Simulation summary

According to PBEsol+DMFT, 1T-PdSe2 (P-3m1) (at 2 GPa) has an electronic specific heat coefficient C_el/T of 3.081 mJ/(mol K²).
According to r2SCAN, B2 ZrCo (Pm-3m) has a specific heat c at T = 300 K of 0.323 kJ/(kg K) and an electronic heat capacity of 0.8 J/(mol K).
According to r²SCAN+rVV10, the strontium copper chloride Sr2CuCl6 (P2_1/c, #14) has a constant-volume heat capacity at 50 K of 76.5 J/(mol K), a constant-volume heat capacity at 100 K of 152.1 J/(mol K), a constant-volume heat capacity at 200 K of 200.7 J/(mol K), a constant-volume heat capacity at 298 K of 213.3 J/(mol K), a constant-volume heat capacity at 600 K of 221.4 J/(mol K) and a constant-volume heat capacity at 1000 K of 223.2 J/(mol K).
In experiments on YPd3 (Pm-3m), the Sommerfeld coefficient is 3.5 mJ/(mol K²). At the r2SCAN level, the Y-Pd compound YPd3 (P6_3/mmc, #194) shows a hull distance of 27 meV per atom, a cohesion energy of 4.96 eV per atom, a DOS at the Fermi level of 0.28 per eV per atom, a bare Sommerfeld coefficient of 2.60 mJ/(mol K²) and a calculated density of 9.78 g/cm^3.
According to r²SCAN+rVV10, amorphous SnGaInZnOx (Sn:Ga:In:Zn = 38:26:20:16) (remark: a learned potential made the glass) has a S_vib(300 K) of 2.47 k_B per atom and a zero-point energy (ZPE) of 66.2 meV per atom.
According to r²SCAN, harmonic, the Sc-Zn-In compound Sc4Zn3In (R-3m, #166) has a lattice vibrational entropy (r2SCAN, T = 298 K) of 286.4 J/(mol K), a r2SCAN frequency of the highest-lying Γ phonon before the LO-TO correction of 223 1/cm, a r2SCAN imaginary soft-mode frequency (most negative value, 0 if none) of 0 1/cm, a lowest Γ-point optical phonon frequency (r2SCAN, negative if imaginary) of 90 1/cm, a mode-averaged phonon frequency ω_avg from the r2SCAN meta-GGA of 152 1/cm and an E_ZPE (r2SCAN) of 28.2 meV per atom.
At the r2SCAN level, LaRh3Ga2 (P6/mmm) shows a hull distance of 0.0 meV per atom, a cohesion energy of 5.19 eV per atom, a DOS at the Fermi level of 0.53 per eV per atom, a bare Sommerfeld coefficient of 7.50 mJ/(mol K²) and a calculated density of 9.29 g/cm^3.
At the PBEsol+DMFT level, HfNbSe2Te2 (P-3m1) shows an electronic specific heat coefficient C_el/T of 11.466 mJ/(mol K²).
At the r2SCAN level, chalcopyrite MgSiP2 (I-42d, #122) shows a mean linear expansion coefficient α at 300 K of 3.170 ppm/K, a Gruneisen gamma at 300 K of 0.455, a constant-pressure heat capacity (Cp) at 300 K of 82.80 J/(mol K) and an entropy S at T = 298.15 K of 86.80 J/(mol K).
At the PBEsol+DMFT level, the Ni-Ga-Al-Sn compound Ni6Ga4AlSn (I4/mmm, #139) shows an electronic specific heat coefficient C_el/T of 11.26 mJ/(mol K²).
At the r2SCAN level, the Pd-Ag-Tl compound Pd2AgTl (P4/mmm, #123) shows a hull distance of 0.0 meV per atom, a cohesion energy of 3.49 eV per atom, a DOS at the Fermi level of 0.15 per eV per atom, a bare Sommerfeld coefficient of 1.44 mJ/(mol K²), a calculated density of 12.65 g/cm^3 and a DFT+SOC formation energy of -0.208 eV per atom.
According to r2SCAN, Pb2Cu(BO3)2 (P2_1/c, #14) has a phonon entropy S_ph(50 K) of 33 J/(mol K), a phonon entropy S_ph(100 K) of 85 J/(mol K), a phonon entropy S_ph(200 K) of 175 J/(mol K), a phonon entropy S_ph(298 K) of 244 J/(mol K), a phonon entropy S_ph(600 K) of 396 J/(mol K) and a phonon entropy S_ph(1000 K) of 525 J/(mol K).
At the r2SCAN level, the scandium titanium oxide Sc2Ti2O7 (C2/m, #12) shows a phonon entropy S_ph(50 K) of 9 J/(mol K), a phonon entropy S_ph(100 K) of 41 J/(mol K), a phonon entropy S_ph(200 K) of 121 J/(mol K), a phonon entropy S_ph(298 K) of 192 J/(mol K), a phonon entropy S_ph(600 K) of 354 J/(mol K) and a phonon entropy S_ph(1000 K) of 487 J/(mol K).
According to PBEsol+DMFT, the (001) surface of ScFe4Si2 (P42/mnm) (5.6 Å film) has an electronic specific heat coefficient C_el/T of 119.00 mJ/(mol K²).
According to r²SCAN+U, Pb2ZnCoO6 (R3) has a hull distance of 58 meV per atom, a DOS at the Fermi level of 0.03 per eV per atom, a bare Sommerfeld coefficient of 0.8 mJ/(mol K²), a calculated density of 8.64 g/cm^3 and a DFT+SOC formation energy of -1.184 eV per atom.
According to PBEsol+DMFT, the Ba-Co-Rh-Pb compound Ba2Co3Rh3Pb4 (P6/mmm, #191) ((1,1) superlattice) has an electronic specific heat coefficient C_el/T of 102.97 mJ/(mol K²).
According to r2SCAN, Cu2Ge2As3P (C2, #5) has a hull distance of 50 meV per atom, a cohesion energy of 3.48 eV per atom, a DOS at the Fermi level of 0.50 per eV per atom, a bare Sommerfeld coefficient of 9.44 mJ/(mol K²) and a calculated density of 5.34 g/cm^3.
According to r²SCAN, harmonic, at constant volume, the yttrium cobalt oxide YCoO3 (Pnma, #62) has a r2SCAN harmonic phonon heat capacity at 298 K of 93.5 J/(mol K).
At the r2SCAN level, the protactinium technetium hydride PaTcH5 (Immm, #71) shows a hull distance of 3 meV per atom, a cohesion energy of 3.77 eV per atom, a DOS at the Fermi level of 0.19 per eV per atom, a bare Sommerfeld coefficient of 3.15 mJ/(mol K²), a calculated density of 9.43 g/cm^3 and a DFT+SOC formation energy of -0.298 eV per atom.
When BaZnAsF (P4/nmm) is measured, the bulk modulus is 56 GPa (powder, synchrotron XRD in a diamond anvil cell to 17.5 GPa). At the r2SCAN level, BaZnAsF (P4/nmm, #129) shows a V(300 K) of 21.78 Å3/atom, a density ρ at T = 300 K of 5.65 g/cm^3, a static bulk modulus of 55 GPa, an inverse compressibility at 0 K of 54 GPa, an inverse compressibility at 300 K of 52 GPa and a heat capacity at constant pressure (T = 300 K) of 96.8 J/(mol K).
According to r²SCAN+rVV10, KPb2(CO3)2F (P63/mmc) has a phonon entropy S_ph(50 K) of 44 J/(mol K), a phonon entropy S_ph(100 K) of 118 J/(mol K), a phonon entropy S_ph(200 K) of 232 J/(mol K), a phonon entropy S_ph(298 K) of 311 J/(mol K), a phonon entropy S_ph(600 K) of 476 J/(mol K) and a phonon entropy S_ph(1000 K) of 614 J/(mol K).
According to PBEsol+DMFT, the Ti-Co-Ni compound Ti4CoNi3 (Fmm2, #42) (with the lattice vectors of Mn4CoNi3) has an electronic specific heat coefficient C_el/T of 20.336 mJ/(mol K²).
At the r2SCAN level, EuCo2Ga3 (Cmcm) shows a hull distance of 3 meV per atom, a cohesion energy of 3.74 eV per atom, a DOS at the Fermi level of 0.63 per eV per atom, a bare Sommerfeld coefficient of 8.94 mJ/(mol K²) and a calculated density of 7.94 g/cm^3.
At the r2SCAN level, the La-Ni-Ga compound LaNi2Ga3 (P6/mmm, #191) shows a hull distance of 44 meV per atom, a cohesion energy of 4.19 eV per atom, a DOS at the Fermi level of 0.54 per eV per atom, a bare Sommerfeld coefficient of 7.68 mJ/(mol K²) and a calculated density of 7.83 g/cm^3.
At the r²SCAN+rVV10 level, LaSbTe (P4/nmm, #129) shows a hull distance of 0.0 meV per atom, a cohesion energy of 4.67 eV per atom, a DOS at the Fermi level of 0.23 per eV per atom, a bare Sommerfeld coefficient of 1.62 mJ/(mol K²), a calculated density of 6.92 g/cm^3 and a DFT+SOC formation energy of -1.493 eV per atom.
According to PBEsol+DMFT, the (110) surface of V-Mn-Al compound VMnAl2 (F-43m, #216) (film thickness 12.4 Å) has an electronic specific heat coefficient C_el/T of 17.204 mJ/(mol K²).
At the r²SCAN+rVV10 level, the calcium gold nitride Ca6AuN (C2/m, #12) shows a hull distance of 79 meV per atom, a cohesion energy of 3.24 eV per atom, a DOS at the Fermi level of 0.63 per eV per atom, a bare Sommerfeld coefficient of 11.84 mJ/(mol K²), a calculated density of 3.04 g/cm^3 and a DFT+SOC formation energy of -0.510 eV per atom.
According to r2SCAN, the Mg-Nb-Ir compound MgNbIr2 (I4/mmm, #139) has a hull distance of 0.0 meV per atom, a cohesion energy of 6.19 eV per atom, a DOS at the Fermi level of 0.26 per eV per atom, a bare Sommerfeld coefficient of 2.40 mJ/(mol K²), a calculated density of 13.48 g/cm^3 and a DFT+SOC formation energy of -0.583 eV per atom.
According to PBEsol+DMFT, Nb2CSb (P63/mmc) (on the lattice of Hf2CSb) has an electronic specific heat coefficient C_el/T of 9.716 mJ/(mol K²).
At the r²SCAN+rVV10 level, Y4AuTeSe2 (P2/m, #10) shows a hull distance of 50 meV per atom, a cohesion energy of 5.27 eV per atom, a DOS at the Fermi level of 0.51 per eV per atom, a bare Sommerfeld coefficient of 9.68 mJ/(mol K²), a calculated density of 6.79 g/cm^3 and a DFT+SOC formation energy of -1.644 eV per atom.
At the r2SCAN level, the Sr-Mg-Cu compound SrMgCu10 (Pmmm, #47) shows a hull distance of 29 meV per atom, a cohesion energy of 3.57 eV per atom, a DOS at the Fermi level of 0.30 per eV per atom, a bare Sommerfeld coefficient of 8.5 mJ/(mol K²) and a calculated density of 7.09 g/cm^3.
According to PBEsol+DMFT, the Pt-Ni compound Pt2Ni3 (I4/mmm, #139) (with the lattice vectors of Pt2Ag3) has an electronic specific heat coefficient C_el/T of 53.40 mJ/(mol K²).